DFT results

Task: estimate the PBEsol result for LuZnAsO (space group P4/nmm).
Answer: frequency of the lowest Γ-point optical mode (negative values denote imaginary frequencies) 45.44 cm^-1

Task: estimate the BLYP+D3(BJ) result for Na2CsNbO4 (space group I-42m) (-2% biaxial strain in the (001) plane).
Answer: frequency of the lowest Γ-point optical mode (negative values denote imaginary frequencies) 92.22 cm^-1, average high-frequency dielectric constant 2.989, orientationally averaged refractive index in the long-wavelength limit 1.729 and birefringence Δn (ne − no) 0.011

Task: estimate the r2SCAN result for monoclinic Hg2Sn2As3Sb (space group C2, monoclinic).
Answer: frequency of the lowest Γ-point optical mode (negative values denote imaginary frequencies) 17.37 cm^-1

Task: estimate the EAM (force field) result for tetragonal MoNi intermetallic (space group P4/nmm, tetragonal) (remark: doubtful: it relaxed to a cell whose proportions differ from the given one's by over 8%).
Answer: frequency of the lowest Γ-point optical mode (negative values denote imaginary frequencies) 147.1 cm^-1

Task: estimate the PET-OMat-S (machine-learned potential) result for hexagonal SrZn2Ga3 intermetallic (space group P6/mmm, hexagonal).
Answer: frequency of the lowest Γ-point optical mode (negative values denote imaginary frequencies) 45.09 cm^-1

Task: estimate the PBEsol result for PdAu4 (space group Immm).
Answer: frequency of the lowest Γ-point optical mode (negative values denote imaginary frequencies) 54.36 cm^-1

Task: estimate the HSE06 result for rhombohedral YCd2SbO6 (space group R3, rhombohedral) (+0.75% shear deformation between [0001] and [11-20]).
Answer: frequency of the lowest Γ-point optical mode (negative values denote imaginary frequencies) 88.39 cm^-1

Task: estimate the PET-OMat-S+D3(BJ) (machine-learned potential) result for SrSiN2 (space group I-42d) (on the lattice of SrGeN2).
Answer: frequency of the lowest Γ-point optical mode (negative values denote imaginary frequencies) 113.0 cm^-1

Q: What does PBEsol give for orthorhombic BaCaCdAs2 (barium calcium cadmium arsenide) (space group Cmc21, orthorhombic)?
A: The frequency of the lowest Γ-point optical mode (negative values denote imaginary frequencies) is 60.47 cm^-1.

Q: What does PBEsol give for Ca4Nb2O9 (space group P63/m)?
A: The frequency of the lowest Γ-point optical mode (negative values denote imaginary frequencies) is -78.77 cm^-1, the average high-frequency dielectric constant is 3.931, the orientationally averaged refractive index in the long-wavelength limit is 1.983 and the birefringence Δn (ne − no) is -0.145.

As measured, SnS2 (P-3m1) has a thermal conductivity of 3.45 W/(m K) (nanostructure, 16 nm, in the basal plane, 295 K, microfabricated thermoelectric measurement platform).
Q: What does r²SCAN+D3(BJ) give for 2H-stannic sulfide (space group P-3m1, trigonal)?
A: The frequency of the lowest Γ-point optical mode (negative values denote imaginary frequencies) is 209.0 cm^-1, the average lattice thermal conductivity at 300 K is 11.66 W/m-K, the κL (⊥ c, 300 K) is 16.34 W/m-K and the orientation-averaged phonon thermal conductivity at 300 K for isotopically pure material is 11.91 W/m-K.

Q: What does r2SCAN give for rhombohedral InAl5P6 (indium aluminum phosphide) (space group R3, rhombohedral) (at the lattice parameters of InGa5P6)?
A: The frequency of the lowest Γ-point optical mode (negative values denote imaginary frequencies) is 88.48 cm^-1.

Q: What does PBEsol give for RbNaMg2Sb2 (space group P4mm)?
A: The frequency of the lowest Γ-point optical mode (negative values denote imaginary frequencies) is 66.73 cm^-1.

Task: estimate the PBEsol result for half-Heusler HfIrAs (space group F-43m, cubic).
Answer: frequency of the lowest Γ-point optical mode (negative values denote imaginary frequencies) 175.6 cm^-1

In experiments on LiNbO3 (R3c), the electronic permittivity is 4.5 (single crystal, at 1060 nm, square of refractive index at 1.06 um) and the size of the birefringence is 0.09 (single crystal, at 589 nm). In experiments on LiNbO3 (trigonal, R3c), the refractive index is 2.286 (at 633 nm).
Q: What does r²SCAN+D3(BJ) give for ilmenite-type LiNbO3 (space group R-3)?
A: The frequency of the lowest Γ-point optical mode (negative values denote imaginary frequencies) is 176.8 cm^-1, the average high-frequency dielectric constant is 4.195, the orientationally averaged refractive index in the long-wavelength limit is 2.048 and the birefringence Δn (ne − no) is -0.387.

Q: What does PBEsol give for monoclinic Sc2NiCu6 intermetallic (space group C2/m, monoclinic)?
A: The frequency of the lowest Γ-point optical mode (negative values denote imaginary frequencies) is 109.3 cm^-1.

Q: What does r²SCAN+D3(BJ) give for monoclinic Ac3H3I2ClBr3 (space group Cm, monoclinic)?
A: The frequency of the lowest Γ-point optical mode (negative values denote imaginary frequencies) is 45.96 cm^-1.

Task: estimate the PBEsol result for tetragonal Mg2Sc2Ag3Zn intermetallic (space group P-4m2, tetragonal).
Answer: frequency of the lowest Γ-point optical mode (negative values denote imaginary frequencies) 47.53 cm^-1, phonon resistivity ρph perpendicular to c at T = 300 K 18.63 uOhm cm, 300 K lattice-scattering resistivity along c 18.45 uOhm cm, λep 0.349 and 300 K electron mean free path 6.717 nm

Task: estimate the PBEsol result for rhombohedral Cd3ZnSe4 (cadmium zinc selenide) (space group R3m, rhombohedral) (under 2 GPa).
Answer: frequency of the lowest Γ-point optical mode (negative values denote imaginary frequencies) 24.91 cm^-1

Q: What does PET-OMAD-S (machine-learned potential) give for rhombohedral Ta3WO6 (tantalum tungsten oxide) (space group R3, rhombohedral)?
A: The frequency of the lowest Γ-point optical mode (negative values denote imaginary frequencies) is 147.0 cm^-1.

Q: What does PBEsol give for tetragonal Ca2Y6Ga3Si (calcium yttrium gallium silicide) (space group I4mm, tetragonal)?
A: The frequency of the lowest Γ-point optical mode (negative values denote imaginary frequencies) is 52.81 cm^-1.

Task: estimate the PBEsol result for Cd3Sn3S2Se4 (space group P-3m1) (on the lattice of Pb3Sn3S2Se4).
Answer: frequency of the lowest Γ-point optical mode (negative values denote imaginary frequencies) -82.04 cm^-1

Q: What does PET-MAD-S 1.6+D3(BJ) (machine-learned potential) give for Cs3AuBr2 (space group I4/mmm) (on the lattice of Cs3AuI2)?
A: The frequency of the lowest Γ-point optical mode (negative values denote imaginary frequencies) is 20.83 cm^-1.

Task: estimate the r2SCAN result for Zr4CN3 (space group R-3m) (+1.5% shear strain between [0001] and [1-100]).
Answer: frequency of the lowest Γ-point optical mode (negative values denote imaginary frequencies) 119.2 cm^-1

Q: What does LDA give for trigonal Na2ThSb2 (sodium thorium antimonide) (space group P-3m1, trigonal)?
A: The frequency of the lowest Γ-point optical mode (negative values denote imaginary frequencies) is 95.39 cm^-1.

Task: estimate the PBEsol result for InAuSb2 (space group Cmmm).
Answer: frequency of the lowest Γ-point optical mode (negative values denote imaginary frequencies) 56.33 cm^-1

Q: What does HSE06 give for trigonal K2Sn2PSb (space group P3m1, trigonal) (at the lattice parameters of Rb2Sn2PSb)?
A: The frequency of the lowest Γ-point optical mode (negative values denote imaginary frequencies) is 29.00 cm^-1.

Task: estimate the r2SCAN result for monoclinic SrPb2Br5Cl (space group Cm, monoclinic).
Answer: frequency of the lowest Γ-point optical mode (negative values denote imaginary frequencies) 17.83 cm^-1, average high-frequency dielectric constant 3.841 and orientationally averaged refractive index in the long-wavelength limit 1.960

Task: estimate the optB88-vdW result for HfPtS4 (space group P-3m1) (-1% biaxial strain in the (0001) plane).
Answer: frequency of the lowest Γ-point optical mode (negative values denote imaginary frequencies) 20.18 cm^-1

Task: estimate the PBEsol result for monoclinic dilead trioxide (space group P21/c, monoclinic) (uniaxial strain ∥ [100]: +2%).
Answer: frequency of the lowest Γ-point optical mode (negative values denote imaginary frequencies) 39.22 cm^-1

Task: estimate the r2SCAN result for orthorhombic La2Pt4ZnAg3 intermetallic (space group C222, orthorhombic).
Answer: frequency of the lowest Γ-point optical mode (negative values denote imaginary frequencies) 41.03 cm^-1

Q: What does HSE06 give for HgSc2Se4 (space group P-42m) (on the lattice of HgGa2Se4)?
A: The frequency of the lowest Γ-point optical mode (negative values denote imaginary frequencies) is 27.11 cm^-1.